DFT results

According to r²SCAN+D4, BePRb [P6_3/mmc, no. 194] has an average volume per atom of 22 Å³ per atom.

According to LDA, AsCLiO [Cmcm, no. 63] has an average volume per atom of 17 Å³ per atom.

According to r²SCAN+SOC, PtTaZn2 [P4mm, no. 99] has an average volume per atom of 15 Å³ per atom.

According to HSE06, Nb2AuC [R-3m] has an average volume per atom of 15 Å³ per atom.

Measurements on ScNi (Pm-3m) find a volume of 15.94 Å³/atom (diffraction). At the HSE06 level, ScNi [Pm-3m] shows an average volume per atom of 16 Å³ per atom.

When Sc2Sb (P4/nmm) is measured, the volume is 23.09 Å³/atom (293 K, diffraction). At the r²SCAN level, Sc2Sb [I4/mmm] shows an average volume per atom of 23 Å³ per atom.

At the PBEsol level, As3Bi3Nb4Ta2 [Cm, no. 8] shows an average volume per atom of 20 Å³ per atom.

According to SevenNet-0 (machine-learned potential), CoFeGe4Y2 [C2, no. 5] (Amm2 order) has an average volume per atom of 18 Å³ per atom.

At the r²SCAN level, triiron aluminide [Immm, no. 71] shows an average volume per atom of 12 Å³ per atom.

At the r²SCAN level, Ti4Ru3Ir [Pmmm] shows an average volume per atom of 14 Å³ per atom.

According to r²SCAN, Ti2SbP [R3m] has an average volume per atom of 18 Å³ per atom.

According to PET-OMAD-S (machine-learned potential), ordered SnS0.8Te0.2 [C2/m, no. 12] has an average volume per atom of 25 Å³ per atom.

According to r²SCAN, InO6Ru2 [P-3m1, no. 164] has an average volume per atom of 12 Å³ per atom.

According to r²SCAN+rVV10, I6In2K3Tl [C2/m, no. 12] has an average volume per atom of 42 Å³ per atom.

According to r²SCAN, Cu2GeHgS2Se2 [Fmm2, no. 42] has an average volume per atom of 22 Å³ per atom.

At the PBEsol level, C4Co4Lu3Y [I-42m, no. 121] shows an average volume per atom of 14 Å³ per atom.

At the r²SCAN level, a random alloy of Ga0.633B0.367N [P63mc] (remark: The cell didn't keep the structure that is given, since its atoms lie 0.28 Å (rms) from their sites, so its values are those of a distorted form) shows an average volume per atom of 9 Å³ per atom.

According to r²SCAN, GeHfP [P4/nmm, no. 129] has an average volume per atom of 17 Å³ per atom.

At the r²SCAN level, Ge2IrSc [Immm, no. 71] shows an average volume per atom of 18 Å³ per atom.

According to r²SCAN, CoRuV2 [P4/mmm, no. 123] has an average volume per atom of 13 Å³ per atom.

According to HSE06, MnCoGa [I4mm] (remark: doubtful) has an average volume per atom of 14 Å³ per atom.

According to SevenNet-l3i5 (machine-learned potential), AlLiMg2Se4 [I-4, no. 82] has an average volume per atom of 25 Å³ per atom.

According to r²SCAN, O5TeTlV [Pna2_1, no. 33] has an average volume per atom of 16 Å³ per atom.

As measured, C3H8ON2F (P1) has a volume of 8.15 Å³/atom (293 K, diffraction). At the HSE06+D3 level, C3H8ON2F [P1, no. 1] shows an average volume per atom of 8 Å³ per atom.